The ionization energy of rhodium is 7.46 eV.

The element palladium has an ionization energy of 8.34 eV.